Computed values

Compound	Space group	System	Functional	Remark	Result	experiment
Sc2PdAu	#123	neutral Au-on-Sc antisite, cell size N_atoms = 32	SOGGA11	-	density of states within about 0.4 eV of the Fermi level 0.663 states/eV per atom	-
Co2AlSi	#225	non-spin-polarized	GW (G0W0@PBE)	-	density of states within about 0.4 eV of the Fermi level 0.851 states/eV per atom	-
Nb4ZnSi	#124	-	r2SCAN+SOC	-	density of states within about 0.4 eV of the Fermi level 0.666 states/eV per atom	-
Co2PdPtNi5	#2	P-1-ordered, unlike-pair fraction 0%	PBEsol	doubtful: it relaxed to a cell whose proportions differ from the given one's by over 8%	density of states within about 0.4 eV of the Fermi level 1.294 states/eV per atom; spin polarisation near the Fermi level -63.82 %; largest spin moment on one atom 1.865 μB; energy relative to the Cm order -0.396 meV/atom	-
MgMnPd2	R-3m	-	PBEsol	-	density of states within about 0.4 eV of the Fermi level 0.485 states/eV per atom; largest spin moment on one atom 3.961 μB	-
In4SiGeS2Te4	Amm2	-	OFR2	-	density of states within about 0.4 eV of the Fermi level 0.392 states/eV per atom	-
Zr2NiAu3Al2	#156	neutral Al-on-Ni antisite, cell size N_atoms = 32	HSE06	-	density of states within about 0.4 eV of the Fermi level 0.353 states/eV per atom	-
LiBa2PtO6	#225	Pd-on-Pt substitution, substituted fraction x = 1/4	PBEsol	-	density of states within about 0.4 eV of the Fermi level 0.779 states/eV per atom	-
AgNi3Cu2	P-3m1	-	HSE06	-	density of states within about 0.4 eV of the Fermi level 0.246 states/eV per atom; spin polarisation near the Fermi level 0.39 %; largest spin moment on one atom 0.943 μB	-
Fe11Co5	#123	neutral missing Co atom (site 1 of 3), cell size N_atoms = 32	r²SCAN	-	density of states within about 0.4 eV of the Fermi level 0.421 states/eV per atom; spin polarisation near the Fermi level -38.48 %; net spin moment of the cell 75.94 μB; largest spin moment on one atom 2.994 μB	-
MgPtP	#26	-	HSE06	-	density of states within about 0.4 eV of the Fermi level 0.145 states/eV per atom	-
LiSr2RuO6	#225	neutral Li-on-Ru antisite, cell size N_atoms = 40	optB88-vdW	-	density of states within about 0.4 eV of the Fermi level 0.665 states/eV per atom	-
MgPt2In	#123	Hg-on-In substitution, substituted fraction x = 1/8	PBEsol	-	density of states within about 0.4 eV of the Fermi level 0.261 states/eV per atom	-
BaNbNiAs2	#119	Bi-on-As substitution, substituted fraction x = 1/10	optPBE-vdW	-	density of states within about 0.4 eV of the Fermi level 0.720 states/eV per atom	-
Hf2TaWS8	#156	-	sX-LDA	-	density of states within about 0.4 eV of the Fermi level 0.265 states/eV per atom	-
YAlGe	#11	-	HSE06	-	density of states within about 0.4 eV of the Fermi level 0.247 states/eV per atom; highest zone-centre vibration of the computed cell 309.5 cm⁻¹	-
ScHf3C2Te2	#156	-	PBEsol	-	density of states within about 0.4 eV of the Fermi level 0.321 states/eV per atom	-
CrBi4Te7	#12	+1.6% biaxial strain parallel to (010), zero out-of-plane strain	PBEsol	-	density of states within about 0.4 eV of the Fermi level 0.269 states/eV per atom; spin polarisation near the Fermi level 53.33 %; largest spin moment on one atom 3.556 μB; energy relative to the unstrained cell 3.869 meV/atom; mean in-plane stress, positive in tension 1.155 GPa	-
Zr3AlC2	#194	using the Ti3AlC2 cell parameters	HISS	-	density of states within about 0.4 eV of the Fermi level 0.210 states/eV per atom	-
LaAgGa6	P4/mmm	neutral La vacancy, 32-atom cell	r2SCAN-L	-	density of states within about 0.4 eV of the Fermi level 0.314 states/eV per atom	-
HfRu2TiO8	Cmm2	on the lattice of HfZr2TiO8	PBEsol	-	density of states within about 0.4 eV of the Fermi level 0.543 states/eV per atom	-
Ruddlesden-Popper Sr3Fe2O6	-	+3% shear, axes [001] and [110]	WC	not the ground state	density of states within about 0.4 eV of the Fermi level 0.372 states/eV per atom; spin polarisation near the Fermi level -70.04 %; largest spin moment on one atom 3.539 μB	-
ordered ZrTe0.5Se0.5	#11	-	N12	-	density of states within about 0.4 eV of the Fermi level 0.556 states/eV per atom	-
MnGa4	#229	+1% (001) biaxial strain	r2SCAN+rVV10	-	density of states within about 0.4 eV of the Fermi level 0.246 states/eV per atom; largest spin moment on one atom 1.994 μB; energy relative to the unstrained cell 1.954 meV/atom; mean in-plane stress, positive in tension 1.802 GPa	MnGa4 (Im-3m): ordered moment = 0.8 μB (for Mn, at 1.5 K, by neutron powder diffraction, on a polycrystal)